crystal; symmetry; case; theory; remark; result; lab value
AlSb2Te2BrCl4; C2/c; -; r2SCAN+rVV10; -; "E_hull 0.0 meV/atom; cohesive energy (E_coh) 3.14 eV per atom; mass density 4.29 g/cm^3; energy of formation including the spin-orbit interaction -1.030 eV per atom"; -
orthorhombic MgSiN2(010) with a cubic ZnS(110) overlayer; -; -; r2SCAN+rVV10; -; "work per unit area to separate the interface into two free surfaces 0.86 J/m^2; shortest nearest-neighbor distance across the interface 1.98 Å; dipole-induced potential shift at the interface 0.72 eV"; -
cubic Sr12Au6In; Im-3, No. 204; -; r2SCAN meta-GGA; -; "CIE L* 80; colour parameter a* -9; colour coordinate b* 18; C* (CIELAB color) 20"; -
KCrV2O7; P2/c; at 300 K; r2SCAN+U; -; "frequency at 50% cumulative lattice thermal conductivity 70 cm^-1; frequency at 90% cumulative lattice thermal conductivity 308 cm^-1"; -
orthorhombic TiPdP; Pnma, No. 62; -; r2SCAN meta-GGA; -; "mean-field ordering temperature 235 K; Curie–Weiss θ 235 K; spin-wave bandwidth 270 meV"; -
monoclinic Sr3AgZn; P21/m, No. 11; -; r2SCAN meta-GGA; -; total magnetic moment per atom 0.0 μ_B/atom; -
orthorhombic Ag2GeS3; Cmc21, No. 36; -; PBE0; -; "a-axis length 11.948 Å; cell length b 7.067 Å; lattice parameter c 6.441 Å"; a = 11.791, b = 7.079, c = 6.344 Å (diffraction, on the paper's own axes)
tetragonal CaHI; P4/nmm, No. 129; conduction-band electrons; HSE06 with spin–orbit coupling; -; "S (300 K, doping 1e+18 cm⁻³) -458 μV/K; S (300 K, doping 1e+19 cm⁻³) -264 μV/K; S (300 K, doping 1e+20 cm⁻³) -100 μV/K; S (300 K, doping 1e+21 cm⁻³) -30 μV/K"; -
rhombohedral RbAc2PaS6; R3, No. 146; -; r2SCAN+rVV10 shifted to the HSE06 gap; -; "RI (long-wavelength limit) 2.19; electronic contribution to the dielectric constant 4.78; index of refraction n for 589 nm light 2.29; double refraction at long wavelengths 0.018; 589 nm birefringence 0.018; ν_d 14"; -
rhombohedral YAgO2; R-3m, No. 166; -; SevenNet-l3i5 (machine-learned potential); -; "modulus of rigidity (Hill average) 28.63 GPa; E_Hill 78.76 GPa; elastic constant C11 155.0 GPa; elastic constant C12 59.10 GPa; elastic constant C13 73.56 GPa; elastic constant C33 260.0 GPa"; -
monoclinic C12H17NS; P21, No. 4; -; r2SCAN+rVV10; -; volume 9 A^3/atom; -
MnGaF5; C2/c; -; r2SCAN+rVV10; -; "largest atomic magnetic moment 4.15 μB; magnetic polarization J 0.00 T; FM stabilisation energy against the most favourable competing order -5 meV per magnetic atom"; -
monoclinic PbTiO3; C2/c, No. 15; substitutional fluorine impurity at the oxygen site, 8f position, fractional coordinates 0.14, 0.22, 0.85, synthesis conditions most favouring the defect; r2SCAN with HSE06 band edges; further charges may be stable; formation energy with the Fermi level at midgap -0.21 eV; -
KRuH2Cl8; P-1; -; r2SCAN+rVV10; -; "average volume of potassium atoms by Bader partitioning 21.9 Å³; average volume of ruthenium atoms by Bader partitioning 11.8 Å³; average volume of hydrogen atoms by Bader partitioning 3.4 Å³; average volume of chlorine atoms by Bader partitioning 28.6 Å³"; -
tetragonal ordered HgSe0.5S0.5; P-4m2, No. 115; -; r2SCAN+rVV10, harmonic; -; "minimum optical phonon frequency at q = 0 (r2SCAN, imaginary given as negative) 9 cm^-1; r2SCAN frequency of the highest-lying Γ phonon before the LO-TO correction 231 cm^-1; DFT (r2SCAN) frequency of the lowest-lying period-doubling lattice mode (imaginary taken as negative) 4 cm^-1; frequency of the most unstable phonon mode from r2SCAN (negative, or 0 if all modes are stable) 0 cm^-1; upper limit of the r2SCAN phonon spectrum 270 cm^-1; mode-averaged phonon frequency ω_avg from the r2SCAN meta-GGA 123 cm^-1"; -
rhombohedral BaCaCuAl; R3m, No. 160; neutral calcium on the barium site, 28-atom supercell, referenced to the pure elements; DFT (PBEsol); -; formation enthalpy -0.1 eV; -